First-principles data

Cu3O2F2 [P21/c]
functional: r2SCAN
average volume per atom: 11 Å^3/atom

SrHfBi2 [R-3m, No. 166]
functional: r2SCAN+rVV10
average volume per atom: 31 Å^3/atom

InGa3BAs5 [R3m, No. 160], at a pressure of 8 GPa
functional: GFN1-xTB (tight binding)
average volume per atom: 20 Å^3/atom

A15 Mo3Al [Pm-3n], +2% uniaxial strain along [111]
functional: SG4
average volume per atom: 15 Å^3/atom

Hf15Ti16MnAl16 [P-3m1, No. 164], nonmagnetic calculation
functional: r2SCAN
average volume per atom: 18 Å^3/atom

Sn2TaNbO7 [Cm]
functional: PBEsol
average volume per atom: 14 Å^3/atom

K2LiCdF6 [Fm-3m, No. 225]
functional: r2SCAN
average volume per atom: 14 Å^3/atom

BaPt2 [P6/mmm, No. 191]
functional: r2SCAN
average volume per atom: 26 Å^3/atom

potassium strontium orthovanadate [Pnma, No. 62]
functional: r2SCAN
average volume per atom: 15 Å^3/atom
expt.: volume 15.30 Å³/atom (diffraction)

Ba4PbBr10 [I4/m, No. 87]
functional: GAM
average volume per atom: 40 Å^3/atom

LuSc3O6 [R3, No. 146]
functional: r2SCAN
average volume per atom: 12 Å^3/atom

La3AlO6 [Cmc21, No. 36]
functional: HSE06
average volume per atom: 15 Å^3/atom

CaPt3Ga4 [P4/mmm, No. 123]
functional: LDA
average volume per atom: 18 Å^3/atom

Sr8Mg2Au [C2/m]
functional: r2SCAN
average volume per atom: 43 Å^3/atom

BeBr2 [Ibam]
functional: PET-MAD (a learned potential that was trained on r2SCAN), at its own relaxed structure and not DFT's
average volume per atom: 29 Å^3/atom
expt.: volume 26.77 Å³/atom (diffraction)

SrTaSb2 [R-3m, No. 166]
functional: r2SCAN
average volume per atom: 28 Å^3/atom